DFT results

## Li2O in Pnma, -1.2% isotropic strain within the (001) plane
DFT (r2SCAN) results
calculated lowest direct bandgap: 6.716 eV

## TaS4 in C2/c
r2SCAN + SOC results
remark: The undoped crystal's own electrons and holes change the coefficient by 10 μV/K or more up to 10¹⁸ per cm³ at 600 K and up to 10¹⁹ at 900 K, and the second set's often at heavier doping and lower temperature too. Those values hang on the gap, and on giving electrons and holes the same relaxation time. r2SCAN usually makes a gap too narrow. HSE06 gives these bands a gap of 1.29 eV
intrinsic σ/τ at 600 K: 0.021 ×10¹⁸ per Ω m s
intrinsic σ/τ at 900 K: 0.31 ×10¹⁸ per Ω m s

## AlB2-type TiB2
TPSS results
volume per atom: 8.5 A^3/atom
measured: volume = 8.55 Å³/atom (diffraction)

## BiSnS2Cl in C2/m
r2SCAN shifted to the HSE06 gap + SOC results
zero-frequency electronic refractive index: 3.50
high-frequency relative permittivity: 12.3
n(589 nm): 3.26
long-wavelength refractive-index anisotropy: 0.771
Δn at 589 nm: 0.611
E_onset (direct absorption, α = 1/μm): 0.97 eV

## Ca2Pd4AlSn3 in P-4m2
DFT (r2SCAN) results
partial DOS of Ca 3d states at E_F per eV and Ca atom: 0.46
partial DOS of Pd 4d states at E_F per eV and Pd atom: 0.28
partial DOS of Al 3p states at E_F per eV and Al atom: 0.56
partial DOS of Sn 5s states at E_F per eV and Sn atom: 0.045
partial DOS of Sn 5p states at E_F per eV and Sn atom: 0.63

## NbV2 in Fd-3m
DFT (r2SCAN) results
partial DOS of Nb 4d states at E_F per eV and Nb atom: 1.08
partial DOS of V 3d states at E_F per eV and V atom: 1.61

## LaYO2BrI in Imm2
rVV10 results
bulk modulus: 38 GPa

## BaDy2CuO5 in Pnma
DFT (PBE) results
volume per atom: 14.0 A^3/atom
measured: volume = 13.81 Å³/atom (diffraction)